| Compound | Space group | Case | Theory | Result | expt. |
|---|---|---|---|---|---|
| orthorhombic VTiN₂ | Pmmn, No. 59 | - | PBEsol+DMFT at 600 K, paramagnetic | gap in the paramagnetic DMFT spectral function 0.0 eV | - |
| cubic MoMn₂Si | Fm-3m, No. 225 | double counting: fixed, bands: r2scan, kelvin: 600 | r2SCAN+DMFT at 600 K with a fixed double counting, paramagnetic | gap in the paramagnetic DMFT spectral function 0.0 eV; correlation-induced mass enhancement calculated with DMFT 1.23; γ_DMFT per f.u. 4.4 mJ/(mol K²); maximum single-axis long-lived local moment of the paramagnetic phase from DMFT 0.12 Bohr magnetons; largest equal-time local moment along one axis in DMFT 1.74 Bohr magnetons | - |
| orthorhombic ZnCo₅Mg₆ | Imma, No. 74 | double counting: fixed, bands: pbesol, kelvin: 600 | PBEsol+DMFT at 600 K with a fixed double counting, paramagnetic | gap in the paramagnetic DMFT spectral function 0.0 eV; correlation-induced mass enhancement calculated with DMFT 1.64; γ_DMFT per f.u. 48.5 mJ/(mol K²); maximum single-axis long-lived local moment of the paramagnetic phase from DMFT 0.56 Bohr magnetons; largest equal-time local moment along one axis in DMFT 1.47 Bohr magnetons | - |
| orthorhombic MnHf₃N | Cmcm, No. 63 | double counting: fixed, kelvin: 600 | r2SCAN+DMFT at 600 K with a fixed double counting, paramagnetic | gap in the paramagnetic DMFT spectral function 0.0 eV; largest equal-time local moment along one axis in DMFT 2.23 Bohr magnetons | - |
| orthorhombic Cu₄Ni₂Sr₃P₆ | Immm, No. 71 | - | r2SCAN+DMFT at 600 K with a fixed double counting, paramagnetic | gap in the paramagnetic DMFT spectral function 0.0 eV; correlation-induced mass enhancement calculated with DMFT 1.12; γ_DMFT per f.u. 13.9 mJ/(mol K²); largest equal-time local moment along one axis in DMFT 0.97 Bohr magnetons; maximum single-axis long-lived local moment of the paramagnetic phase from DMFT 0.07 Bohr magnetons | - |
| tetragonal Al₇Cr₄Nb | P4/mmm, No. 123 | double counting: fixed, bands: pbesol, kelvin: 600 | PBEsol+DMFT at 600 K with a fixed double counting, paramagnetic | gap in the paramagnetic DMFT spectral function 0.0 eV; maximum single-axis long-lived local moment of the paramagnetic phase from DMFT 2.91 Bohr magnetons; largest equal-time local moment along one axis in DMFT 3.30 Bohr magnetons | - |
| tetragonal ZnFe₇ | P4/mmm, No. 123 | double counting: fixed, bands: pbesol, kelvin: 600 | PBEsol+DMFT at 600 K with a fixed double counting, paramagnetic | gap in the paramagnetic DMFT spectral function 0.0 eV; maximum single-axis long-lived local moment of the paramagnetic phase from DMFT 1.98 Bohr magnetons; largest equal-time local moment along one axis in DMFT 2.44 Bohr magnetons | - |
| B20-type manganese monogermanide | - | - | r2SCAN+DMFT at 600 K with a fixed double counting, paramagnetic | gap in the paramagnetic DMFT spectral function 0.0 eV; largest equal-time local moment along one axis in DMFT 2.64 Bohr magnetons; maximum single-axis long-lived local moment of the paramagnetic phase from DMFT 1.88 Bohr magnetons | band gap 0 eV (a metal, no gap) |
| monoclinic Be₃Mn₂B₂ | C2/m, No. 12 | - | PBEsol+DMFT at 600 K with a fixed double counting, paramagnetic | gap in the paramagnetic DMFT spectral function 0.0 eV; correlation-induced mass enhancement calculated with DMFT 2.28; γ_DMFT per f.u. 28.2 mJ/(mol K²); largest equal-time local moment along one axis in DMFT 2.03 Bohr magnetons; long-time local moment from DMFT 0.82 Bohr magnetons | - |
| tetragonal GaRh₄Fe₃ | P4/mmm, No. 123 | - | r2SCAN+DMFT at 600 K with a fixed double counting, paramagnetic | gap in the paramagnetic DMFT spectral function 0.0 eV; largest equal-time local moment along one axis in DMFT 3.07 Bohr magnetons; maximum single-axis long-lived local moment of the paramagnetic phase from DMFT 2.92 Bohr magnetons | - |
| tetragonal Mn₂YSi₂ | I4/mmm, No. 139 | double counting: fixed, kelvin: 600 | r2SCAN+DMFT at 600 K with a fixed double counting, paramagnetic | gap in the paramagnetic DMFT spectral function 0.0 eV; largest equal-time local moment along one axis in DMFT 2.54 Bohr magnetons | - |
| orthorhombic VTi₂N₃ | Immm, No. 71 | - | PBEsol+DMFT at 600 K with a fixed double counting, paramagnetic | gap in the paramagnetic DMFT spectral function 0.0 eV; correlation-induced mass enhancement calculated with DMFT 1.68; γ_DMFT per f.u. 12.6 mJ/(mol K²); largest equal-time local moment along one axis in DMFT 1.90 Bohr magnetons; maximum single-axis long-lived local moment of the paramagnetic phase from DMFT 0.76 Bohr magnetons | - |
| MnCo5Ga4 | R-3m | double counting: fixed, bands: pbesol, kelvin: 600 | PBEsol+DMFT at 600 K with a fixed double counting, paramagnetic | gap in the paramagnetic DMFT spectral function 0.0 eV; maximum single-axis long-lived local moment of the paramagnetic phase from DMFT 3.44 Bohr magnetons; largest equal-time local moment along one axis in DMFT 3.62 Bohr magnetons | - |
| monoclinic Mn₅C₂ | C2/c, No. 15 | - | PBEsol+DMFT at 600 K with a fixed double counting, paramagnetic | gap in the paramagnetic DMFT spectral function 0.0 eV; largest equal-time local moment along one axis in DMFT 2.82 Bohr magnetons; long-time local moment from DMFT 2.14 Bohr magnetons | - |
| orthorhombic Mn₆Ta₃Ti₃Ge₅Si | Amm2, No. 38 | - | r2SCAN+DMFT at 600 K with a fixed double counting, paramagnetic | gap in the paramagnetic DMFT spectral function 0.0 eV; largest equal-time local moment along one axis in DMFT 2.19 Bohr magnetons; maximum single-axis long-lived local moment of the paramagnetic phase from DMFT 0.96 Bohr magnetons | - |
| orthorhombic Nb₂ZrC₂ | Immm, No. 71 | - | PBEsol+DMFT at 600 K with a fixed double counting, paramagnetic | gap in the paramagnetic DMFT spectral function 0.0 eV; correlation-induced mass enhancement calculated with DMFT 1.06; γ_DMFT per f.u. 3.8 mJ/(mol K²); equal-time local moment from DMFT 1.674 Bohr magnetons; long-time local moment from DMFT 0.03 Bohr magnetons | - |